When MoGeO4 in P-421m is calculated with HSE06, the magnetic moment is 0.33 μ_B/atom.
We ran r2SCAN-L on Va_O[0] (next to 2 Fe) in NbFePb2O6 in No. 38 (30-atom simulation cell) (remark: not the ground state) and found that its electronic DOS in a window of about ±0.4 eV centered on the Fermi energy is 0.226 states/eV per atom, its spin polarization near the Fermi level is -59.81 %, its total spin moment m_s of the cell is 11.01 μ_B and its largest local magnetic moment (spin contribution) is 3.597 μ_B.
When AlGaO3 in No. 33 is calculated with r²SCAN, the constant-volume specific heat (Cv, 298 K) is 0.592 J g⁻¹ K⁻¹.
We ran r2SCAN+rVV10 on C9H13NO6S in No. 4 and found that its density of states effective mass for electrons is 10 m_e, its conduction-band effective DOS at room temperature is 8.3e+20 cm^-3, its energy offset of the second conduction band from the first is 0.00 eV, its m_h* is 17 m_e, its effective hole mass for density of states calculations is 12 m_e and its valence-band effective DOS at room temperature is 9.9e+20 cm^-3.
We ran HSE06 on Ti2HfC in P63/mmc and found that its electronic DOS in a window of about ±0.2 eV centered on the Fermi energy is 0.428 states/eV per atom, its polycrystalline shear modulus in the Voigt-Reuss-Hill approximation is 75.50 GPa, its aggregate Young's modulus Y (VRH) is 192.9 GPa, its elastic stiffness c11 is 278.3 GPa, its elastic stiffness c12 is 123.6 GPa and its elastic stiffness c13 is 65.38 GPa.
When WN2 in No. 181 is calculated with HSE06, the calculated E_g^dir is 1.80 eV, the bandgap calculated with spin–orbit coupling (SOC) is 1.60 eV and the calculated min. direct gap (incl. SOC) is 1.71 eV.
We ran r2SCAN+rVV10 on SnUS3 in No. 62 and found that its bandgap calculated with spin–orbit coupling (SOC) is 0.00 eV.
When PtGe (Pnma) is measured, the volume is 16.14 Å³/atom (diffraction). When MnP-type PtGe in Pnma is calculated with rVV10, the cell volume per atom is 17.6 Å³/atom.